{"formula": "Na₄MgIn₃", "sg": "P4̄m2, No. 115", "xc": "r2SCAN", "field gradient Vzz (Mg) [×10²¹ V/m²]": -0.36, "field gradient's asymmetry (Mg)": 0.00, "quadrupole coupling size (Mg) [MHz]": 1.75, "highest NQR line (Mg) [MHz]": 0.524}
{"formula": "La₂Pd₄InAl", "sg": "P3̄m1, No. 164", "xc": "r2SCAN", "field gradient Vzz (La) [×10²¹ V/m²]": -8.81, "field gradient's asymmetry (La)": 0.00, "quadrupole coupling size (La) [MHz]": 43.9, "highest NQR line (La) [MHz]": 9.40, "field gradient Vzz (In) [×10²¹ V/m²]": 17.9, "field gradient's asymmetry (In)": 0.00}
{"formula": "C₂H₃O₃PPb", "sg": "R3̄, No. 148", "xc": "r²SCAN+rVV10", "field gradient Vzz (Pb) [×10²¹ V/m²]": -20.9, "field gradient's asymmetry (Pb)": 0.30, "field gradient Vzz (P) [×10²¹ V/m²]": 0.99, "field gradient's asymmetry (P)": 0.28}
{"formula": "Ti2MnIr2CuGa2", "sg": "P-4m2", "xc": "r2SCAN", "field gradient Vzz (Ti) [×10²¹ V/m²]": 0.87, "field gradient's asymmetry (Ti)": 0.80, "quadrupole coupling size (Ti) [MHz]": 5.20, "highest NQR line (Ti) [MHz]": 1.04, "field gradient Vzz (Mn) [×10²¹ V/m²]": -0.60}
{"formula": "Sr₃AgIn", "sg": "Cmcm, No. 63", "xc": "r2SCAN", "field gradient Vzz (Ag) [×10²¹ V/m²]": 1.74, "field gradient's asymmetry (Ag)": 0.36, "field gradient Vzz (In) [×10²¹ V/m²]": 0.80, "field gradient's asymmetry (In)": 0.80, "quadrupole coupling size (In) [MHz]": 14.9, "highest NQR line (In) [MHz]": 2.36}
{"formula": "HgZn(SCN)₄", "sg": "I4̄, No. 82", "xc": "r2SCAN", "field gradient Vzz (Zn) [×10²¹ V/m²]": 1.13, "field gradient's asymmetry (Zn)": 0.00, "quadrupole coupling size (Zn) [MHz]": 3.32, "highest NQR line (Zn) [MHz]": 0.997, "field gradient's asymmetry (C)": 0.01}
{"formula": "Mg2NiRuAs2", "sg": "Ibam", "xc": "r2SCAN", "field gradient Vzz (Mg) [×10²¹ V/m²]": -1.35, "field gradient's asymmetry (Mg)": 0.18, "quadrupole coupling size (Mg) [MHz]": 6.50, "highest NQR line (Mg) [MHz]": 1.94, "field gradient Vzz (Ni) [×10²¹ V/m²]": 1.95, "field gradient's asymmetry (Ni)": 0.88}
{"formula": "Sc₈SiSe₄S₃", "sg": "R3̄m, No. 166", "xc": "r2SCAN", "field gradient Vzz (Si) [×10²¹ V/m²]": 0.06, "field gradient's asymmetry (Si)": 0.00, "field gradient Vzz (S) [×10²¹ V/m²]": 0.65, "field gradient's asymmetry (S)": 0.35, "quadrupole coupling size (S) [MHz]": 1.09, "highest NQR line (S) [MHz]": 0.555}
{"formula": "MgGa7", "sg": "Fm-3m", "xc": "r2SCAN", "field gradient Vzz (Mg) [×10²¹ V/m²]": 0.00}
{"formula": "AlCrF6", "sg": "P-31c", "xc": "r²SCAN+U", "field gradient Vzz (Al) [×10²¹ V/m²]": -0.40, "field gradient's asymmetry (Al)": 0.00, "quadrupole coupling size (Al) [MHz]": 1.43, "highest NQR line (Al) [MHz]": 0.430, "field gradient Vzz (Cr) [×10²¹ V/m²]": -0.29, "field gradient's asymmetry (Cr)": 0.00}
{"formula": "D88 Mo₅Si₃", "xc": "r2SCAN", "field gradient Vzz (Si) [×10²¹ V/m²]": 3.65, "field gradient's asymmetry (Si)": 0.57}
{"formula": "Ti₂NiIr₂CuGa₂", "sg": "P4̄m2, No. 115", "xc": "r2SCAN", "field gradient Vzz (Ga) [×10²¹ V/m²]": -0.46, "field gradient's asymmetry (Ga)": 0.50, "quadrupole coupling size (Ga) [MHz]": 1.91, "highest NQR line (Ga) [MHz]": 0.992}
{"formula": "Cs₂Sr₂BiSb", "sg": "P4mm, No. 99", "xc": "r²SCAN+rVV10", "field gradient Vzz (Sr) [×10²¹ V/m²]": 3.17, "field gradient's asymmetry (Sr)": 0.42, "quadrupole coupling size (Sr) [MHz]": 23.4, "highest NQR line (Sr) [MHz]": 3.84, "field gradient Vzz (Bi) [×10²¹ V/m²]": 9.72, "field gradient's asymmetry (Bi)": 0.00}
{"formula": "LaYPt₄In₂", "sg": "P6̄m2, No. 187", "xc": "r2SCAN", "field gradient Vzz (In) [×10²¹ V/m²]": 16.1, "field gradient's asymmetry (In)": 0.00, "quadrupole coupling size (In) [MHz]": 301, "highest NQR line (In) [MHz]": 50.1}
{"formula": "K₂Cd₃F₈", "sg": "C2/m, No. 12", "xc": "r2SCAN", "field gradient Vzz (K) [×10²¹ V/m²]": -1.02, "field gradient's asymmetry (K)": 0.20, "quadrupole coupling size (K) [MHz]": 1.48, "highest NQR line (K) [MHz]": 0.746}
{"formula": "Ba₆Tc₂ON₆", "sg": "R3̄, No. 148", "xc": "r2SCAN", "field gradient Vzz (N) [×10²¹ V/m²]": 5.72, "field gradient's asymmetry (N)": 0.20, "quadrupole coupling size (N) [MHz]": 2.83, "highest NQR line (N) [MHz]": 2.26}
{"formula": "La₉In₄", "sg": "I4/m, No. 87", "xc": "r2SCAN", "field gradient Vzz (In) [×10²¹ V/m²]": 3.32, "field gradient's asymmetry (In)": 0.29, "quadrupole coupling size (In) [MHz]": 62.1, "highest NQR line (In) [MHz]": 10.3}
{"formula": "GaSnMoO₆", "sg": "P4₂nm, No. 102", "xc": "r²SCAN+U", "field gradient Vzz (Ga) [×10²¹ V/m²]": 3.27, "field gradient's asymmetry (Ga)": 0.60, "quadrupole coupling size (Ga) [MHz]": 13.5, "highest NQR line (Ga) [MHz]": 7.16, "field gradient Vzz (Sn) [×10²¹ V/m²]": 7.31, "field gradient's asymmetry (Sn)": 0.43}
{"formula": "Li₂CuW₂O₈", "sg": "P1̄, No. 2", "xc": "r²SCAN+U", "field gradient Vzz (Li) [×10²¹ V/m²]": 0.077, "field gradient's asymmetry (Li)": 0.20, "quadrupole coupling size (Li) [MHz]": 0.075, "highest NQR line (Li) [MHz]": 0.038, "field gradient Vzz (Cu) [×10²¹ V/m²]": -17.5, "field gradient's asymmetry (Cu)": 0.25}
{"formula": "Ti₆MnRu₅", "sg": "Immm, No. 71", "xc": "r2SCAN", "field gradient Vzz (Mn) [×10²¹ V/m²]": -0.55, "field gradient's asymmetry (Mn)": 0.97, "quadrupole coupling size (Mn) [MHz]": 4.36, "highest NQR line (Mn) [MHz]": 1.16}
{"formula": "Ba₂Zn₃Ga₂", "sg": "C2/m, No. 12", "xc": "r2SCAN", "field gradient Vzz (Ba) [×10²¹ V/m²]": -6.98, "field gradient's asymmetry (Ba)": 0.26, "quadrupole coupling size (Ba) [MHz]": 39.8, "highest NQR line (Ba) [MHz]": 20.1, "field gradient Vzz (Ga) [×10²¹ V/m²]": 3.67, "field gradient's asymmetry (Ga)": 0.11}
{"formula": "Ta₄PtC₂", "sg": "Cmcm, No. 63", "xc": "r2SCAN", "field gradient Vzz (C) [×10²¹ V/m²]": -0.30}
{"formula": "ThPo₂Cl₂", "sg": "C2/m, No. 12", "xc": "r²SCAN+rVV10", "field gradient Vzz (Th) [×10²¹ V/m²]": -8.06, "field gradient's asymmetry (Th)": 0.33, "quadrupole coupling size (Th) [MHz]": 606, "highest NQR line (Th) [MHz]": 178, "field gradient Vzz (Cl) [×10²¹ V/m²]": 4.65, "field gradient's asymmetry (Cl)": 0.70}
{"formula": "KBaY(BO₃)₂", "sg": "R3m, No. 160", "xc": "r2SCAN", "field gradient Vzz (K) [×10²¹ V/m²]": 3.55, "field gradient's asymmetry (K)": 0.00, "quadrupole coupling size (K) [MHz]": 5.18, "highest NQR line (K) [MHz]": 2.59, "field gradient Vzz (Ba) [×10²¹ V/m²]": 11.2, "field gradient's asymmetry (Ba)": 0.00}
{"formula": "ZrPd₆In₅", "sg": "Immm, No. 71", "xc": "r2SCAN", "field gradient Vzz (Zr) [×10²¹ V/m²]": 2.97, "field gradient's asymmetry (Zr)": 0.03, "quadrupole coupling size (Zr) [MHz]": 12.6, "highest NQR line (Zr) [MHz]": 3.79}
{"formula": "MnNb₂O₆", "sg": "C2/m, No. 12", "xc": "r²SCAN+U", "field gradient Vzz (Mn) [×10²¹ V/m²]": -6.83, "field gradient's asymmetry (Mn)": 0.84, "quadrupole coupling size (Mn) [MHz]": 54.5, "highest NQR line (Mn) [MHz]": 14.8, "field gradient Vzz (Nb) [×10²¹ V/m²]": 6.14, "field gradient's asymmetry (Nb)": 0.70}
{"formula": "CaBi₂Cu₂O₄Te₂", "sg": "I4/mmm, No. 139", "xc": "r²SCAN+rVV10", "field gradient Vzz (O) [×10²¹ V/m²]": 8.64, "field gradient's asymmetry (O)": 0.94, "quadrupole coupling size (O) [MHz]": 5.35, "highest NQR line (O) [MHz]": 1.43, "field gradient Vzz (Te) [×10²¹ V/m²]": -20.9, "field gradient's asymmetry (Te)": 0.00}
{"formula": "Ca₂Ir₅Ga₄", "sg": "Fmmm, No. 69", "xc": "r2SCAN", "field gradient Vzz (Ca) [×10²¹ V/m²]": -1.43, "field gradient's asymmetry (Ca)": 0.50, "quadrupole coupling size (Ca) [MHz]": 1.42, "highest NQR line (Ca) [MHz]": 0.295, "field gradient Vzz (Ga) [×10²¹ V/m²]": -11.7, "field gradient's asymmetry (Ga)": 0.68}
{"formula": "MgCu₄", "sg": "I4/m, No. 87", "xc": "r2SCAN", "field gradient Vzz (Mg) [×10²¹ V/m²]": -0.20, "field gradient's asymmetry (Mg)": 0.00, "quadrupole coupling size (Mg) [MHz]": 0.961, "highest NQR line (Mg) [MHz]": 0.288, "field gradient Vzz (Cu) [×10²¹ V/m²]": 1.26, "field gradient's asymmetry (Cu)": 0.98}
{"formula": "tetragonal scheelite BiVO₄", "sg": "I4₁/a, No. 88", "observed": "BiVO4 (C2/c): field gradient asymmetry = 0.38 (for V, by solid-state ⁵¹V NMR, on a polycrystal)", "xc": "r2SCAN", "field gradient Vzz (Bi) [×10²¹ V/m²]": 0.77, "field gradient's asymmetry (Bi)": 0.00, "quadrupole coupling size (Bi) [MHz]": 7.82, "highest NQR line (Bi) [MHz]": 1.30, "field gradient Vzz (V) [×10²¹ V/m²]": 4.23, "field gradient's asymmetry (V)": 0.00}
{"formula": "Hf₂Ti₃TaN₆", "sg": "C2/m, No. 12", "xc": "r2SCAN", "field gradient Vzz (Hf) [×10²¹ V/m²]": -1.15, "field gradient's asymmetry (Hf)": 0.23, "quadrupole coupling size (Hf) [MHz]": 93.9, "highest NQR line (Hf) [MHz]": 20.0, "field gradient Vzz (Ta) [×10²¹ V/m²]": 0.57, "field gradient's asymmetry (Ta)": 0.80}
{"formula": "Zr₆Ga₂C", "sg": "P2₁/c, No. 14", "xc": "r2SCAN", "field gradient Vzz (Ga) [×10²¹ V/m²]": 3.95, "field gradient's asymmetry (Ga)": 0.15, "quadrupole coupling size (Ga) [MHz]": 16.3, "highest NQR line (Ga) [MHz]": 8.19, "field gradient Vzz (C) [×10²¹ V/m²]": 0.21, "field gradient's asymmetry (C)": 0.96}